Calculated properties

Q: What does r2SCAN meta-GGA give for Sc2Pd3Si4 (Cmce)?
A: The N(E$_F$) is 0.42 per eV per atom.

Q: What does vdW-DF-C09 give for PbMgSSe (P2/m, #10)?
A: The theoretical maximum bandgap in the neighbourhood of the Fermi energy is 0.814 eV and the theoretical ε(lowest unoccupied) − ε(highest occupied) is 0.814 eV.

Q: What does r2SCAN meta-GGA give for Al$_2$YbSi$_2$ (P$\bar{3}$m1, #164)?
A: The silicon 3p occupation number per atom is 3.1 and the normalized first moment of the occupied Si 3p projected density of states about E$_F$ is -3.07 eV.

Q: What does DFT-LDA give for Al$_{10}$InZn (C2/m, #12)?
A: The volume per atom is 16.5 Å^3/atom.

Q: What does r2SCAN meta-GGA give for MoNiPt6 (P4/mmm)?
A: The magnetization M is 0.05 μB per atom.

Q: What does HSE06 hybrid DFT give for the Mg$_{\mathrm{Si}}$–Al$_{\mathrm{Si}}$ complex in α-quartz silica (P3$_2$21, #154) (remark: the host may rearrange around Al_Si–Mg_Si(+1); the host may rearrange around Mg_Si(+1); a lower state of Mg_Si(+1) may be missing)?
A: The binding energy (positive if bound) for (Al$_{\mathrm{Si}}$–Mg$_{\mathrm{Si}}$)$^{+1}$ formed from Al$_{\mathrm{Si}}^{0}$ + Mg$_{\mathrm{Si}}^{+1}$ is 1.96 eV.

Q: What does r²SCAN+U+rVV10 give for TiPb$_2$O$_3$ (P2$_1$/m, #11) (ISPIN = 1)?
A: The formation energy per atom is -2.11 eV per atom.

Q: What does rev-vdW-DF2 give for TlOI (Pmmn, #59)?
A: The DOS within ~0.2 eV of E$_F$ is 0.155 states/eV per atom, the polycrystalline shear modulus in the Voigt-Reuss-Hill approximation is 12.12 GPa, the Young's modulus (Voigt–Reuss–Hill average) is 32.04 GPa and the Poisson's ratio (Voigt–Reuss–Hill average) is 0.322.

Q: What does HSE06 hybrid DFT give for O 1s in GeSi$_7$O$_{16}$ (P3$_1$21, #152)?
A: The core-level-to-VBM binding energy difference is 527.76 eV.

Task: estimate the r2SCAN meta-GGA result for Al$_7$AuLa$_2$ (P$\bar{4}$m2, #115).
Answer: density 5.263 g cm⁻³, mean nearest-neighbour (NN) spacing 2.741 Å, lattice parameter a 4.355 Å, c-axis length 11.04 Å and mean La-site bond distance (CN = 16) 3.425 Å

Task: estimate the HSE06+D3 result for TaRbSBr$_4$ (C2, #5) (remark: doubtful: it relaxed to a cell whose proportions differ from the given one's by over 8%).
Answer: theoretical bandgap energy 3.29 eV

Q: What does optB88-vdW give for Al$_6$Zr$_2$Sc (P6/mmm, #191)?
A: The theoretical bandgap energy is 0.00 eV.

Q: What does r²SCAN with spin–orbit coupling give for Cr$_2$Y$_2$O$_7$ (I4$_1$/a, #88)?
A: The spin magnetization is 0.38 T.

Q: What does r²SCAN with spin–orbit coupling give for conduction electrons in TaCuO$_3$ (R$\bar{3}$, #148) (remark: The undoped crystal's own electrons and holes change the coefficient by 10 μV/K or more up to 10¹⁸ per cm³ at 900 K, and the second set's often at heavier doping and lower temperature too. Those values hang on the gap, and on giving electrons and holes the same relaxation time. r2SCAN usually makes a gap too narrow. HSE06 gives these bands a gap of 2.93 eV)?
A: The 900 K Seebeck coefficient when doped to 1e+18 carriers per cubic centimeter is -831 μV/K, the 900 K Seebeck coefficient when doped to 1e+19 carriers per cubic centimeter is -645 μV/K, the 900 K Seebeck coefficient when doped to 1e+20 carriers per cubic centimeter is -446 μV/K and the 900 K Seebeck coefficient when doped to 1e+21 carriers per cubic centimeter is -247 μV/K.

Task: estimate the BEEF-vdW result for AuAgN$_4$Te$_2$ (P$\bar{1}$, #2).
Answer: formation energy per atom -0.02 eV per atom

Q: What does r2SCAN meta-GGA give for NaS$_3$ (sodium hexasulfide) (P2$_1$/c, #14)?
A: The m$_e$* (DOS) is 0.94 m₀, the N$_c$ at 300 K is 2.3e+19 cm^-3, the energy offset of the second conduction band from the first is 0.78 eV, the effective mass of holes is 1.3 m₀, the m$_{dh}$* is 1.3 m₀ and the effective density of states in the valence band at 300 K is 3.8e+19 cm^-3.

Task: estimate the HSE06 hybrid DFT result for InCa$_2$SbO$_6$ (C2/m, #12).
Answer: theoretical bandgap energy 3.89 eV
Measurements on InCa2SbO6 (P21/c) find a band gap of 4.5 eV (powder, diffuse reflectance).

Q: What does rMS-RPBEl give for Al$_4$Fe$_3$ (C2/m, #12) (remark: doubtful: it includes the strain energy of another functional's geometry)?
A: The formation energy per atom is -0.30 eV per atom.

Q: What does r2SCAN meta-GGA give for Mn$_2$La$_2$C$_2$N (C2/m, #12)?
A: The N quadrupolar coupling magnitude is 0.211 MHz and the highest nuclear quadrupole resonance frequency of nitrogen is 0.198 MHz.

Task: estimate the r2SCAN meta-GGA result for Au$_4$MgCa$_2$Sr (R$\bar{3}$m, #166).
Answer: Sr 4d PDOS at E$_F$ (states/eV/Sr atom) 0.90, Ca 3d PDOS at E$_F$ (states/eV/Ca atom) 0.65 and Au 5d PDOS at E$_F$ (states/eV/Au atom) 0.043

Q: What does r2SCAN meta-GGA give for Cs4Mg3H10 (Cmce) (remark: without LO-TO splitting)?
A: The top zone-centre optical mode is 1265 1/cm.

Task: estimate the r²SCAN+U result for Cr 2p3/2 in CrF$_3$ (chromium(III) fluoride) (R$\bar{3}$c, #167).
Answer: core-level-to-VBM binding energy difference 577.96 eV

Q: What does r2SCAN meta-GGA give for TaLi$_2$O$_3$ (Fddd, #70)?
A: The Li-projected mean phonon frequency is 327 1/cm, the Ta-projected mean phonon frequency is 183 1/cm and the O-projected mean phonon frequency is 439 1/cm.

Q: What does r2SCAN meta-GGA give for Ta$_4$SrO$_{11}$ (P6$_3$22, #182)?
A: The Sr-projected mean phonon frequency is 151 1/cm, the Ta-projected mean phonon frequency is 179 1/cm and the O-projected mean phonon frequency is 461 1/cm.

Q: What does r²SCAN+rVV10 give for GaZnPO (P6$_3$mc, #186)?
A: The theoretical bandgap energy is 0.00 eV.

Task: estimate the r2SCAN meta-GGA result for RbGaH2 (Pnma).
Answer: zz component of the Rb electric-field-gradient tensor in its principal axis system 2.91 ×10²¹ V/m², Rb-site field-gradient asymmetry parameter 0.18, Rb quadrupolar coupling magnitude 9.41 MHz, highest nuclear quadrupole resonance frequency of rubidium 4.73 MHz, zz component of the Ga electric-field-gradient tensor in its principal axis system 5.59 ×10²¹ V/m² and Ga-site field-gradient asymmetry parameter 0.55

Task: estimate the r²SCAN+rVV10 result for AuCu3-type Bi$_3$La.
Answer: real part of the dielectric function at 633 nm -18 and imaginary part of the dielectric function at 633 nm 28

Q: What does r2SCAN meta-GGA give for Y4InCBi (Cmcm, orthorhombic)?
A: The Y 4d PDOS at E$_F$ (states/eV/Y atom) is 0.15, the In 5s PDOS at E$_F$ (states/eV/In atom) is 0.006, the In 5p PDOS at E$_F$ (states/eV/In atom) is 0.11, the C 2p PDOS at E$_F$ (states/eV/C atom) is 0.014, the Bi 6s PDOS at E$_F$ (states/eV/Bi atom) is 0.004 and the Bi 6p PDOS at E$_F$ (states/eV/Bi atom) is 0.015.

Task: estimate the HSE06 hybrid DFT result for a (1 1 0) slab of ZnRu$_5$Nb$_4$ (P4/mmm, #123) (8.9 Å slab).
Answer: theoretical bandgap energy 0.00 eV

Q: What does r2SCAN meta-GGA give for AlFe$_8$Nb$_3$ (P3m1, #156) (remark: the magnetic order is undecided)?
A: The magnetization M is 1.35 μB per atom.

Q: What does r²SCAN with HSE06 band edges give for Ta$_{\mathrm{i}}$ in Pd$_3$Ta$_2$Se$_8$ (Pbam, #55) (remark: further charges may be stable)?
A: The number of unpaired electrons (q = +4) is 1, the number of unpaired electrons (q = +3) is 2 and the number of unpaired electrons (q = +2) is 3.

Task: estimate the DFT (PBEsol) result for Li$_2$GeS$_3$ (lithium metathiogermanate) (Imm2, #44).
Answer: formation energy per atom -0.90 eV per atom